DFT results

* hexagonal ordered AlSe0.5S0.5 (P63mc), two-dimensional crystal, 1 layer: PBEsol+D3(BJ) cleavage energy Ecl 0.42 J/m2
* Ca2FeMoO6 (P21/c): r2SCAN+U ρ_calc 4.66 g cm⁻³, E_hull (compound itself excluded from the hull) 15 meV atom⁻¹
* Na2BiSbS4 (Ccc2): r²SCAN effective hole mass mh* along the direction of largest mass 0.84 m0, hole density-of-states effective mass 0.46 m0, energy separation between the highest and second-highest valence bands at the VBM k-point 0.83 eV, minimum energy spacing between the highest and second-highest valence bands near the band edge 0.71 eV, averaged effective mass of the heavier carrier type (electron or hole) 0.57 m0
* rocksalt indium(II) telluride: r²SCAN λ 0.806, electronic mean free path at T = 300 K 5.168 nm [lab value: electron–phonon coupling constant = 0.63 (cubic rocksalt, by McMillan's formula, specific heat with McMillan formula)]
* CsCl-type ruthenium monoaluminide, +3% shear strain between [110] and [001]: PBEsol (remark: without LO-TO splitting) top zone-centre optical mode 343 1/cm
* Na4Sb3Br3 (Cm): PBEsol formation energy -0.79 eV per atom
* orthorhombic RbCu2VSe4 (Ama2): PBE ρ_calc 4.51 g cm⁻³, E_hull (compound itself excluded from the hull) -47 meV atom⁻¹, atomisation energy per atom 3.68 eV per atom
* cubic KLi2YF6 (Fm-3m): HSE06, of the electrons alone, at long wavelengths birefringence Δn 0.000, index of refraction 1.560